Computed values

ZrNi2Zn (space group P63/mmc) | r²SCAN | elastic stiffness constant C11 238 GPa | elastic stiffness constant C12 131 GPa | elastic stiffness constant C13 110 GPa | elastic stiffness constant C33 242 GPa | elastic stiffness constant C44 54.8 GPa
Co-Ni compound CoNi₇ (space group No. 225) | r²SCAN | L* value 86 | redness (a*) 1
C₃H₁₁IN₂ (space group No. 14) | HSE06 | calculated E_g 5.65 eV
strontium titanium tin oxide (Sr₂TiSnO₆) (space group No. 12) | r²SCAN | 3d-projected electron count per Ti site in the occupied bands 2.0 | Ti 3d-band center vs. VBM (occupied states) -3.04 eV | 5s-projected electron count per Sn site in the occupied bands 0.6 | Sn 5s-band center vs. VBM (occupied states) -6.47 eV | 5p-projected electron count per Sn site in the occupied bands 0.9 | Sn 5p-band center vs. VBM (occupied states) -3.92 eV
VP(101̄0)/Y₂Si₂O₇(110) stack | r2SCAN+rVV10 with HSE06 band edges (remark: this method failed a lab check: a barrier's change between two metals on one substrate) | electron barrier height 2.34 eV | hole barrier height 4.28 eV
platinum scandium fluoride (PtScF₇) (space group No. 14) | r²SCAN | effective electron mass at 13° to the c direction 2.4 m₀ | m_e* along b 9.5 m₀ | m_e* at 13° from the (100) plane normal 11 m₀
cadmium zinc telluride (Cd₃ZnTe₄) (space group No. 121), In dopant on a Cd site, Wyckoff 4d, x = 0, y = 0.5, z = 0.25, most favourable chemical potentials for this defect | r2SCAN+rVV10 with HSE06 band edges | formation energy with the Fermi level at midgap 0.09 eV
C₃H₆LiO₇P (space group No. 2) | r2SCAN+rVV10 | m_h* at 16° from [11̄0] 12 m₀ | m_h* at 20° from [110] 27 m₀
indium gallium germanide (InGa₂Ge₃) (space group No. 8) | r²SCAN | V/N 22.8 Å³/atom
uranium molybdenum oxide (UMo₂O₈) (space group No. 50) | r2SCAN+U | energy above the convex hull 0.0 meV/atom | ρ_calc 6.07 g/cm^3; vs experimental value: UMo2O8 (sedovite): density 4.2 g/cm³
double perovskite Cs₂BiCuCl₆ (space group No. 225) | r2SCAN+rVV10 | energy above the convex hull 2 meV/atom | atomisation energy per atom 3.24 eV/atom | ρ_calc 4.42 g/cm^3 | E_form (SOC) -1.594 eV/atom
cesium graphite (CsC₈) (space group No. 191) | r²SCAN | unscreened Drude plasma frequency ħω_p 3.89 eV | smallest principal Drude plasma energy ħω_p 0.94 eV | position of the lowest plasmon resonance 2.35 eV | width of the transparency window above the plasmon 0.73 eV | plasmonic quality factor −ε_1/ε_2 at 633 nm 1.5 | total solar absorptance of an opaque surface 53 %; vs experimental value: CsC8 (phase not stated): plasma energy 2 eV (single crystal, along c, approximate, effective Drude value, E parallel to c, polarized optical reflectance)
La-Co-Ga compound La₅Co₂Ga (space group No. 140) | r²SCAN | NN La–Co separation 2.99 Å | NN La–Ga separation 3.34 Å
SrTa4O11 (space group P6322) | r2SCAN+rVV10 | formation energy from the elements -3.26 eV/atom
BeZn8As6 (space group P-1) | HSE06 | calculated E_g 0.98 eV
NiSi (space group Pmmn) | r²SCAN | shear elastic modulus 80.9 GPa | elastic modulus 212 GPa | Poisson ratio 0.31 | ρ_calc 6.37 g/cm^3 | bulk modulus (K) 176 GPa | universal anisotropy index A^U 5.1; vs experimental value: bulk modulus 162 GPa (powder, 300 K, diamond anvil cell XRD to 44 GPa); NiSi (Pnma): Young's modulus 132 GPa (average for polycrystalline thin film); NiSi (orthorhombic, Pnma): density 5.92 g/cm³ (theoretical density)
calcium indium niobium oxide (Ca₁₀InNb₅O₂₄) (space group No. 1) | r²SCAN | energy separation between the two highest valence bands 0.09 eV
Pnma CaZrO3(010) on Fm-3m CaF2(110) | r2SCAN+rVV10 | work of interfacial separation 1.31 J m-2 | minimum interfacial distance 2.18 Å | interface dipole potential 1.25 eV
Cu-Ga-Al compound Cu₇GaAl₄ (space group No. 2), (001) face, 6.3 Å thick layer | r²SCAN | mean NN distance 2.554 Å | distance between the top and bottom atomic planes of the slab 4.500 Å | shortest interatomic contact 2.538 Å
BaCu(PO4)Cl (space group P212121) | r2SCAN shifted to the HSE06 gap | refractive index at 589 nm for light polarized along a 1.74 | refractive index n along [010] at λ = 589 nm 1.78 | real part of the refractive index for E ∥ c at 589 nm 1.79
Ti₁₀BBi₆ (space group No. 162) | r²SCAN | ω_p 1.81 eV | Fermi velocity v_F (rms) 1.94 ×10⁵ m/s | ρλ 31.9 ×10⁻¹⁶ Ω m² | plasma frequency along the direction where it is lowest 1.59 eV | ω_p,max 2.20 eV | ρ_0λ along the best axis 23.6 ×10⁻¹⁶ Ω m²
Cs2AuZnO (space group P21/m) | r2SCAN+rVV10 | abs(C_Q) for O 2.63 MHz | frequency of the uppermost O NQR line 0.757 MHz
sodium tetraiodoaluminate (NaAlI₄) (space group No. 62) | r2SCAN+rVV10 | shear elastic modulus 5 GPa | elastic modulus 14 GPa
copper indium gallium sulfide (Cu₂InGaS₄) (space group No. 82), H in an interstitial position | HSE06 | (+/−) defect level above the top of the valence band 1.30 eV | (+/−) defect level below the bottom of the conduction band 0.37 eV
cesium cadmium manganese bromide (CsCd₂MnBr₈) (space group No. 2) | HSE06 | maximum absolute site-projected moment within Mn spheres 4.00 Bohr magnetons
C-type scandium oxide, Sc vacancy defect adjacent to a N dopant on an O site | HSE06 | metastable (−/2−) defect level above the top of the valence band 3.42 eV | metastable (−/2−) defect level below the bottom of the conduction band 2.28 eV | metastable (2−/3−) defect level above the top of the valence band 2.83 eV | metastable (2−/3−) defect level below the bottom of the conduction band 2.87 eV
indium gallium oxide (In₃GaO₆) (space group No. 148), (213̄1) face | r²SCAN | γ_surf 1.26 J m-2
barium palladium phosphide (BaPd₂P₂) (space group No. 123), (101) face, outermost layer a half layer of Pd, subsurface P | r²SCAN | outward relaxation of surface Pd atoms relative to the slab center -0.17 Å
C7H6CuMo2N4O7 (space group P-1) | r2SCAN+rVV10 | in-plane electron mass 31 m₀ | electron DOS effective mass 11 m₀ | electron effective density of states (Nc) at room temperature 8.6e+20 per cm³ | energy separation to the next conduction band of the same spin 0.01 eV | valence-band hole effective mass 43 m₀ | hole DOS effective mass 16 m₀
Sc-Hf-Pd compound ScHf₂Pd₉ (space group No. 123) | r²SCAN | DOS at E_F with SOC 0.13 per eV per atom
TiMoSiC₃ (space group No. 156) | PBEsol+SOC | density of states within about 0.4 eV of the Fermi energy 0.233 states/eV per atom
Al₃O₃N (space group No. 166) | HSE06 | phonon thermal conductivity along a at room temperature from the BTE with HSE06 force constants 40.24 W m-1 K-1 | b-axis lattice thermal conductivity at room temperature (HSE06, phonon BTE) 40.24 W m-1 K-1 | HSE06 lattice thermal conductivity κ_lat in the c direction at room temperature from the phonon Boltzmann equation 44.33 W m-1 K-1 | κ-weighted median phonon MFP (HSE06, BTE, 300 K) 100.2 nm | average lattice thermal conductivity without isotope scattering at room temperature from the Boltzmann transport equation using HSE06 41.64 W m-1 K-1 | fractional four-phonon scattering rate Γ_4/Γ_tot of heat-carrying phonons at room temperature from the HSE06 Boltzmann transport equation (BTE) 3.0 %